SrBi$_{2}$HfO$_{6}$ (space group R3) | r²SCAN | nearest neighbours (Hf–O) 2.04 Å | nearest neighbours (Bi–O) 2.22 Å | nearest neighbours (Sr–O) 2.41 Å
Cu4Al (space group P213) | r2SCAN+SOC (remark: The undoped crystal's own electrons and holes change the coefficient by 10 μV/K or more up to 10²¹ per cm³ at 300 K, up to 10²¹ at 600 K and up to 10²¹ at 900 K, and the second set's often at heavier doping and lower temperature too. Those values hang on the overlap, and on giving electrons and holes the same relaxation time. r2SCAN can close a real gap. HSE06 gives these bands no gap) | undoped Seebeck coefficient with scattering by density of states (300 K) -24 μV/K | undoped Seebeck coefficient with scattering by density of states (600 K) -34 μV/K | undoped Seebeck coefficient with scattering by density of states (900 K) -39 μV/K
SrSi2-type barium disilicide, +2.4% equibiaxial strain in (001) | PBEsol | volume 25.3 Å³ per atom; vs experimental value: unstrained BaSi2 (P-3m1): volume = 25.20 Å³/atom (diffraction)
InGa$_{3}$AsSb$_{3}$ (space group Cm), P = 6 GPa | r²SCAN | lowest optical phonon at the zone centre (negative if imaginary) 45.98 cm⁻¹